Computed values

* C15H15Cl2N5OPd in P-1, No. 2: r²SCAN+rVV10 computed E_gap 2.43 eV
* SnTi5Si2 in I4/mcm, No. 140: r²SCAN computed E_gap 0.00 eV
* AlGaPAs in P3m1, No. 156: PBEsol+D3(BJ) computed E_gap 1.13 eV
* In2Cu2Tl3Li3S10 in C2, No. 5: HSE computed E_gap 1.23 eV
* Gd4Si3 in I-43d, No. 220: r²SCAN computed E_gap 0.00 eV
* Ag2Ca3Ba in P4mm, No. 99: optB86b-vdW computed E_gap 0.00 eV
* YbB12 in Fm-3m, (001) surface, 3.7 Å film: HSE (remark: 4f levels left out) computed E_gap 0.00 eV [experiment: bulk YbB12 (face-centered cubic, Fm-3m): band gap 0.01 eV (single crystal, four-probe dc resistance)]
* anti-Ruddlesden–Popper Bi2Ca4O: HSE06 with spin-orbit coupling computed E_gap 0.88 eV
* C40 chromium disilicide, uniaxial strain ∥ [11-20]: +3%: HSE computed E_gap 1.33 eV [experiment: unstrained CrSi2 (P6222): band gap 0.3 eV (300 K)]
* Li3YN2 in P-3m1: HSE computed E_gap 2.56 eV
* TiUF7 in P21, No. 4: HSE computed E_gap 2.34 eV
* ZnCrIrO6 in P42nm: HSE computed E_gap 0.29 eV
* Ni2Y5As in I4/mcm, No. 140: r²SCAN computed E_gap 0.00 eV
* PbLi2GeBr6 in R3, No. 146: HSE computed E_gap 3.67 eV
* Ba(NH3)2S2 in P-1: HSE computed E_gap 2.86 eV
* Y2BiS in R-3m: r²SCAN+rVV10 computed E_gap 0.00 eV
* VInMgO4 in P41, No. 76: HSE computed E_gap 2.95 eV
* AlIn3Sb2As2 in C2, No. 5, P = 0.5 GPa: DD-r²SCANH+SOC computed E_gap 0.76 eV
* Pd4Au3Ga in I4/mmm: HSE computed E_gap 0.00 eV
* BaSeF in C2/m, No. 12: HSE computed E_gap 2.94 eV
* Zn4Ag3Ca2 in Fmmm, No. 69: r²SCAN computed E_gap 0.00 eV
* LiSrInO3 in P21/m: HSE computed E_gap 4.25 eV
* ScxDy1−xAlO3 (x = 0.5) in Pnma, No. 62, randomly substituted solid solution: HSE (remark: 4f levels left out) computed E_gap 6.58 eV
* InGa4P3As2 in R3m: HSE computed E_gap 1.60 eV
* RhMnCa2O6 in C2/m, No. 12: HSE computed E_gap 0.37 eV
* CsRb3Hg2Pb2 in Pm: r²SCAN computed E_gap 0.41 eV
* K3H2F in I4/mmm, No. 139: DD-r²SCANH computed E_gap 7.22 eV
* VKRb3Cl6 in R-3c, No. 167: HSE computed E_gap 4.24 eV
* BaZnNpO5 in C2/c: HSE computed E_gap 3.55 eV
* Cs2CO3 in Pnma: HSE computed E_gap 4.78 eV
* Yb2LiCl5 in C2/c, No. 15: HSE computed E_gap 3.79 eV
* Tl3Ca (111) in Pm-3m, No. 221, 11.0 Å slab: HSE computed E_gap 0.00 eV [experiment: bulk Tl3Ca (Pm-3m): band gap 0 eV (a metal, no gap)]